DFT results

WS3 in #60, at 1.5 GPa | rev-vdW-DF2 | a-axis lattice constant: 8.248 angstrom | b-axis length: 10.75 angstrom | unit cell dimension c: 8.247 angstrom | ρ_calc: 5.086 g cm⁻³ | mean NN distance: 2.203 angstrom | minimum first-shell distance around S: 2.123 angstrom
SrMnP in #129 | r²SCAN | a-axis lattice constant: 3.777 angstrom | unit cell dimension c: 9.484 angstrom
Pd2Cu2Ag3 in #8, +3% biaxial strain in the (010) plane | r²SCAN | a-axis lattice constant: 9.161 angstrom | b-axis length: 3.632 angstrom | unit cell dimension c: 6.413 angstrom | ρ_calc: 10.43 g cm⁻³ | mean NN distance: 2.683 angstrom | minimum first-shell distance around Cu: 2.639 angstrom
TiNBr in #166, -0.75% biaxial strain in the (0001) plane | r2SCAN+D3(BJ) | a-axis lattice constant: 3.406 angstrom | unit cell dimension c: 28.49 angstrom | ρ_calc: 4.937 g cm⁻³ | mean NN distance: 2.250 angstrom | minimum first-shell distance around Br: 2.742 angstrom | distance from Br to its farthest first-shell neighbor: 3.024 angstrom
Ru4Rh2NiAl7 in #12 | r²SCAN | a-axis lattice constant: 12.56 angstrom | b-axis length: 4.190 angstrom | unit cell dimension c: 8.883 angstrom | ρ_calc: 7.827 g cm⁻³ | mean NN distance: 2.539 angstrom | angle β between the conventional lattice vectors a and c: 128.9 °
ordered Mo0.75W0.25Se2 in #160 | HSE06+D3 | a-axis lattice constant: 6.535 angstrom | unit cell dimension c: 19.66 angstrom | ρ_calc: 7.559 g cm⁻³ | mean NN distance: 2.507 angstrom
Mg2C3 in Pnnm | r²SCAN | a-axis lattice constant: 5.263 angstrom | b-axis length: 6.402 angstrom | unit cell dimension c: 3.717 angstrom [expt.: a = 5.279 Å (powder X-ray diffraction, on the paper's own axes)]
NpSi2 in #15 | PBEsol | a-axis lattice constant: 5.487 angstrom | b-axis length: 5.481 angstrom | unit cell dimension c: 7.520 angstrom | ρ_calc: 9.216 g cm⁻³ | mean NN distance: 2.502 angstrom | angle β between the conventional lattice vectors a and c: 110.9 ° [expt.: NpSi2 (I41/amd): density = 9.027 g/cm³ (X-ray)]
Zn2OSe in #122 | HSE06 | a-axis lattice constant: 5.141 angstrom | unit cell dimension c: 10.12 angstrom | ρ_calc: 5.607 g cm⁻³ | mean NN distance: 2.128 angstrom | minimum distance between any two atoms: 2.020 angstrom
CrF3 in R-3c | AM05 | a-axis lattice constant: 5.084 angstrom | unit cell dimension c: 13.140 angstrom [expt.: a = 4.989, c = 13.219 Å (VF3 type)]
Li4H16As3PC4O12 in #1 | HSE06+D3 | a-axis lattice constant: 4.610 angstrom | b-axis length: 9.426 angstrom | unit cell dimension c: 9.474 angstrom | ρ_calc: 2.192 g cm⁻³ | mean NN distance: 1.308 angstrom
Hf2W7 in #164, -3% biaxial strain in the (0001) plane | r²SCAN | a-axis lattice constant: 4.426 angstrom | unit cell dimension c: 8.679 angstrom | ρ_calc: 18.54 g cm⁻³ | mean NN distance: 2.714 angstrom | minimum first-shell distance around Hf: 2.730 angstrom | distance from Hf to its farthest first-shell neighbor: 3.198 angstrom